Computed values

According to r2SCAN+rVV10, RbNa$_2$NbBr$_8$ (P-1) has an atomic volume of 34 Å³/atom. According to r2SCAN+rVV10, PbO (lead(II) oxide) (Pmn2$_1$) has an atomic volume of 19 Å³/atom. In experiments on PbO (P4/nmm), the volume is 19.63 Å³/atom (78 K, diffraction). According to r²SCAN, BaYF$_5$ (P4/mmm) has an atomic volume of 14 Å³/atom. According to r²SCAN, Na4CrTi3S8 (R3m) has an atomic volume of 18 Å³/atom.